Calculated properties

| Formula | Space group | Case | Method | Result | measured |
|---|---|---|---|---|---|
| CaCeHg2 | Fm-3m, #225 | - | PBEsol, quasi-harmonic to first order, at constant pressure | heat capacity at constant pressure at 300 K by PBEsol 106.0 J/(mol K) | - |
| LiGeCl3 | P63, #173 | - | r2SCAN, harmonic | zero-point energy by r2SCAN 28.9 meV per atom; vibrational entropy at 298 K by r2SCAN 186.5 J/(mol K); harmonic heat capacity at 298 K by r2SCAN 117.5 J/(mol K) | - |
| rock-salt PbTe | - | - | PET-OMAD-S (machine-learned potential) | mean linear thermal expansion coefficient at 300 K 29.11 10⁻⁶/K; mean Grüneisen parameter at 300 K 2.796; heat capacity at constant pressure at 300 K 53.00 J/(mol K); entropy at 298.15 K 110.74 J/(mol K) | linear thermal expansion coefficient 19.8 10⁻⁶/K (300 K), Grüneisen parameter 2.03 (rocksalt, temperature-independent value, diffraction), heat capacity 50.7 J/(mol K), standard entropy 110 J/(mol K) (298.15 K, evaluated compilation) |
| Cs2Tl3I5Br2 | P4/mmm | - | r2SCAN+rVV10, harmonic, at constant volume | harmonic heat capacity at 298 K by r2SCAN 296 J/(mol K) | - |
| LaSi2 | P6/mmm, #191 | - | PBEsol with the coupling to phonons | Sommerfeld coefficient γ 10.95 mJ/(mol K²) | LaSi2 (ThSi2 type, I41/amd): Sommerfeld coefficient 6 mJ/(mol K²) (polycrystal) |
| L12 Pt3Pb | Pm-3m, #221 | - | PBEsol | lowest optical phonon at the zone centre (negative if imaginary) 85.50 cm⁻¹; mean linear thermal expansion coefficient at 300 K 12.29 10⁻⁶/K; mean Grüneisen parameter at 300 K 3.134; heat capacity at constant pressure at 300 K 102.04 J/(mol K); entropy at 298.15 K 185.80 J/(mol K) | - |
| ordered AgIn0.5Ga0.5Se2 | I-4, #82 | element: Ag | a learned potential, harmonic, at constant volume, on a structure that the potential relaxed and DFT didn't | harmonic heat capacity at 298 K by a learned potential 95.2 J/(mol K) | - |
| LiBaAs | P63/mmc, #194 | - | PET-OMAD-S (machine-learned potential) | lowest optical phonon at the zone centre (negative if imaginary) 61.91 cm⁻¹; mean linear thermal expansion coefficient at 300 K 15.74 10⁻⁶/K; thermal expansion coefficient across the c axis at 300 K 19.87 10⁻⁶/K; thermal expansion coefficient along the c axis at 300 K 7.485 10⁻⁶/K; mean Grüneisen parameter at 300 K 1.141; heat capacity at constant pressure at 300 K 70.92 J/(mol K) | - |
| Cs2NaSbSe4 | I-42m, #121 | - | a learned potential, harmonic, at constant volume, on a structure that the potential relaxed and DFT didn't | harmonic heat capacity at 298 K by a learned potential 192.8 J/(mol K) | - |
| LaPt2CdIn | I-4m2, #119 | element: La | PBEsol, harmonic, at constant volume | harmonic heat capacity at 298 K by PBEsol 122.0 J/(mol K) | - |
| La2Os2I | P63/mmc, #194 | element: Os | PBEsol, harmonic | ratio of the lowest phonon gap's upper edge to its lower (1 if there is no gap) by PBEsol 1; zero-point energy by PBEsol 15.3 meV per atom; vibrational entropy at 298 K by PBEsol 251.0 J/(mol K); mean frequency of Os's vibrations by PBEsol 76 cm⁻¹; mean force constant of Os by PBEsol 80 N/m; root-mean-square displacement of Os along one axis at 0 K by PBEsol 0.0388 Å | - |
| Ir2Al2Ge | P-3m1, #164 | element: Ge | a learned potential, harmonic, at constant volume, on a structure that the potential relaxed and DFT didn't | harmonic heat capacity at 298 K by a learned potential 114.0 J/(mol K) | - |
| B1 ScP | - | - | PET-OMAD-S (machine-learned potential) | mean linear thermal expansion coefficient at 300 K 11.44 10⁻⁶/K; mean Grüneisen parameter at 300 K 1.674; heat capacity at constant pressure at 300 K 44.86 J/(mol K); entropy at 298.15 K 46.98 J/(mol K) | - |
| CsPb2InO6 | C2/m | - | PBEsol, harmonic, at constant volume | harmonic heat capacity at 298 K by PBEsol 209 J/(mol K) | - |
| SrAu4Cd2 | I4/mmm, #139 | - | PBEsol, quasi-harmonic to first order, at constant pressure, with the electrons' part, if any | heat capacity at constant pressure at 300 K by PBEsol 180.6 J/(mol K) | - |
| alpha-Fe2O3 | - | - | harmonic phonons (r2SCAN, with PBE+U's Born charges) | ratio of the lowest phonon gap's upper edge to its lower (1 if there is no gap) by r2SCAN 1; top of the phonon spectrum by r2SCAN 640 cm⁻¹; lowest optical phonon at Γ (negative if imaginary) by r2SCAN 168 cm⁻¹; harmonic heat capacity at 298 K by r2SCAN 96.5 J/(mol K) | heat capacity 103.85 J/(mol K) (haematite, 298 K) |
| LiBi2 | P4/mmm, #123 | temperature: 300 | PET-OMAD, anharmonic (SCPH), at 300 K (on a structure that the potential relaxed and DFT didn't) | volume at 300 K by SCPH in a learned potential 27.06 Å³ per atom; vibrational entropy at 300 K by SCPH in a learned potential 141.3 J/(mol K) | - |
| Pb2ZnTeO6 | R3 | element: Te | PBEsol, harmonic | ratio of the lowest phonon gap's upper edge to its lower (1 if there is no gap) by PBEsol 1.03; zero-point energy by PBEsol 50.3 meV per atom; vibrational entropy at 298 K by PBEsol 284 J/(mol K); harmonic heat capacity at 298 K by PBEsol 209 J/(mol K); mean frequency of Te's vibrations by PBEsol 241 cm⁻¹ | - |
| Cu7S8 | R-3m, #166 | - | PET-MAD, harmonic (on a structure that the potential relaxed and DFT didn't) | ratio of the lowest phonon gap's upper edge to its lower (1 if there is no gap) by a learned potential 1.05; zero-point energy by a learned potential 37.1 meV per atom; vibrational entropy at 298 K by a learned potential 492 J/(mol K); harmonic heat capacity at 298 K by a learned potential 339 J/(mol K) | - |
| TiCrC2 | R-3m, #166 | - | PBEsol | entropy at 298.15 K 60.96 J/(mol K) | - |
| Al2NP | P-4m2, #115 | - | PBEsol | lowest optical phonon at the zone centre (negative if imaginary) 210.1 cm⁻¹; mean linear thermal expansion coefficient at 300 K 3.693 10⁻⁶/K; mean Grüneisen parameter at 300 K 0.646; heat capacity at constant pressure at 300 K 76.12 J/(mol K); entropy at 298.15 K 67.72 J/(mol K) | - |
| Ca2B6O11 | P21/c | element: Ca | a learned potential, harmonic, on a structure that the potential relaxed and DFT didn't | ratio of the lowest phonon gap's upper edge to its lower (1 if there is no gap) by a learned potential 1.06; zero-point energy by a learned potential 120.6 meV per atom; vibrational entropy at 298 K by a learned potential 201 J/(mol K); mean frequency of Ca's vibrations by a learned potential 223 cm⁻¹; root-mean-square displacement of Ca along one axis at 298 K by a learned potential 0.079 Å | - |
| Ta3NTe3 | P63/m | element: Te | r2SCAN, harmonic | ratio of the lowest phonon gap's upper edge to its lower (1 if there is no gap) by r2SCAN 1.13; zero-point energy by r2SCAN 29.8 meV per atom; vibrational entropy at 298 K by r2SCAN 250.6 J/(mol K); mean frequency of Te's vibrations by r2SCAN 142 cm⁻¹; mean force constant of Te by r2SCAN 169 N/m; root-mean-square displacement of Te along one axis at 0 K by r2SCAN 0.0332 Å | - |
| Ba2Sn | Fm-3m, #225 | temperature: 600 | PET-OMat, anharmonic (SCPH), on a structure that the potential relaxed and DFT didn't | vibrational entropy at 600 K by SCPH in a learned potential 216.3 J/(mol K); temperature from which it is stable by SCPH in a learned potential 0.0 K; anharmonicity σ, without zero-point motion, at 600 K by SCPH in a learned potential 0.39 | - |
| B1 RbCl | - | - | PET-OMAD-S (machine-learned potential) | mean linear thermal expansion coefficient at 300 K 37.43 10⁻⁶/K; mean Grüneisen parameter at 300 K 1.565; heat capacity at constant pressure at 300 K 51.62 J/(mol K); entropy at 298.15 K 95.90 J/(mol K) | linear thermal expansion coefficient 40.2 10⁻⁶/K (295 K, compiled room-temperature measurements), Grüneisen parameter 1.53 (298.15 K, thermodynamic), heat capacity 52.3 J/(mol K) (298.15 K), standard entropy 96 J/(mol K) (cubic, 298 K) |
| YAg | Pm-3m | - | PBEsol | mean linear thermal expansion coefficient at 300 K 13.06 10⁻⁶/K; mean Grüneisen parameter at 300 K 1.645; heat capacity at constant pressure at 300 K 50.86 J/(mol K); entropy at 298.15 K 94.26 J/(mol K) | - |
| B2 SiRu | - | - | PBEsol | mean linear thermal expansion coefficient at 300 K 8.014 10⁻⁶/K; mean Grüneisen parameter at 300 K 2.251; heat capacity at constant pressure at 300 K 44.80 J/(mol K); entropy at 298.15 K 47.02 J/(mol K) | - |
| RbAc2CuSeS3 | Cmcm | element: Cu | PBEsol, harmonic | ratio of the lowest phonon gap's upper edge to its lower (1 if there is no gap) by PBEsol 1.03; zero-point energy by PBEsol 25.1 meV per atom; vibrational entropy at 298 K by PBEsol 329.6 J/(mol K); mean frequency of Cu's vibrations by PBEsol 93 cm⁻¹; mean force constant of Cu by PBEsol 43 N/m; root-mean-square displacement of Cu along one axis at 0 K by PBEsol 0.0626 Å | - |
| CoNi3Si8 | Pm-3m | - | PET-OMAD-S (machine-learned potential) | mean linear thermal expansion coefficient at 300 K 9.971 10⁻⁶/K; mean Grüneisen parameter at 300 K 1.804; heat capacity at constant pressure at 300 K 256.6 J/(mol K); entropy at 298.15 K 238.9 J/(mol K) | - |
| NaLuPd6O8 | Pm-3 | - | PBEsol, quasi-harmonic to first order, at constant pressure, with the electrons' part, if any | heat capacity at constant pressure at 300 K by PBEsol 325 J/(mol K) | - |
| Sc3RuC4 | Immm, #71 | element: Ru | a learned potential, harmonic, at constant volume, on a structure that the potential relaxed and DFT didn't | harmonic heat capacity at 298 K by a learned potential 143.2 J/(mol K) | - |
| Cs6PdAu4H18 | I4/mmm, #139 | - | a learned potential, harmonic, on a structure that the potential relaxed and DFT didn't | ratio of the lowest phonon gap's upper edge to its lower (1 if there is no gap) by a learned potential 2.9; zero-point energy by a learned potential 127.5 meV per atom; vibrational entropy at 298 K by a learned potential 737 J/(mol K) | - |